With optB86b-vdW, we obtain for 1T-NbTe2 (P = 2 GPa) a volume of 25.3 A^3/atom. As measured, NbTe2 (C2/m) at ambient pressure has a volume of 26.20 Å³/atom (diffraction). Calculations on Rh5Sb3 (#65) with N12 yield a volume of 16.0 A^3/atom. Calculations on LaRh2Cu4 (I4/mmm) with DFT (r2SCAN) yield a relative change in magnetic moment per unit volumetric strain, (dM/M)/(dV/V) of 1.49 and a B of 142 GPa. Calculations on the point defect Sb_{Te} in Ba3Te2O9 (#194) with r²SCAN with HSE06 band edges yield a ZPL (e⁻ capture at q = 0) of 3.18 eV, a Franck–Condon shift for electron capture at charge 0 of 1.18 eV, a ⟨ħω⟩ (e⁻ capture, initial q = 0) of 48 meV, a lower bound on the electron–phonon coupling strength (Huang–Rhys S) for electron capture at defect charge 0 of 24.7, a classical nonradiative multiphonon (NMP) barrier for electron capture in charge state 0 of 0.85 eV and a PL peak position for radiative electron capture by the 0 charge state of 2.00 eV. With DFT (r2SCAN), we obtain for ordered Li2Hf0.75Ti0.25N2 (#6) a ΔH_f of -1.31 eV atom⁻¹. With hybrid DFT (HSE06), we obtain for the point defect Zn_{S} in Zn3BeS4 (#121) an E(+1/+2) - E_VBM of 1.99 eV, an E_CBM - E(+1/+2) of 2.01 eV, an E(0/+1) - E_VBM of 2.22 eV, an E_CBM - E(0/+1) of 1.78 eV, an E(-1/0) - E_VBM of 2.97 eV and an E_CBM - E(-1/0) of 1.03 eV. Calculations on a Rh(110) contact on CdZnTe2(100) [zincblende (110)] with r²SCAN+rVV10 with HSE06 band edges (remark: this method failed a lab check: a barrier's change between two metals on one substrate) yield an n-type barrier height of 0.57 eV and a p-type barrier height of 0.96 eV. With optB86b-vdW, we obtain for MnPd (P4/mmm) (-0.75% uniaxial strain along [001]) a volume of 14.2 A^3/atom. In experiments on unstrained MnPd (P4/mmm), the volume is 14.84 Å³/atom (diffraction). With TASK, we obtain for ordered SnCd2Se0.5Te2.5 (#156) (at the lattice parameters of Sn2Ge4SeTe5) a calculated E_g of 0.00 eV. With hybrid DFT (HSE06), we obtain for ErOI (#130) (remark: 4f levels left out) a calculated E_g of 4.42 eV. Calculations on electrons in OsSbSe (P21/c) with r²SCAN with spin–orbit coupling (remark: The undoped crystal's own electrons and holes change the coefficient by 10 μV/K or more up to 10¹⁸ per cm³ at 900 K, and the second set's often at heavier doping and lower temperature too. Those values hang on the gap, and on giving electrons and holes the same relaxation time. r2SCAN usually makes a gap too narrow. HSE06 gives these bands a gap of 1.63 eV) yield a maximum S²σ/τ at 300 K of 29 ×10¹⁰ W/(m K² s), a maximum S²σ/τ at 600 K of 43 ×10¹⁰ W/(m K² s) and a maximum S²σ/τ at 900 K of 48 ×10¹⁰ W/(m K² s). With hybrid DFT (HSE06), we obtain for CaInMo2O8 (#82) an electronic dielectric constant of 4.86, an optical refractive index of 2.20, a linear birefringence of 0.137, a sub-bandgap reflectance of 0.141 and an electronic dipole polarizability of 19.6 Å³ per formula unit.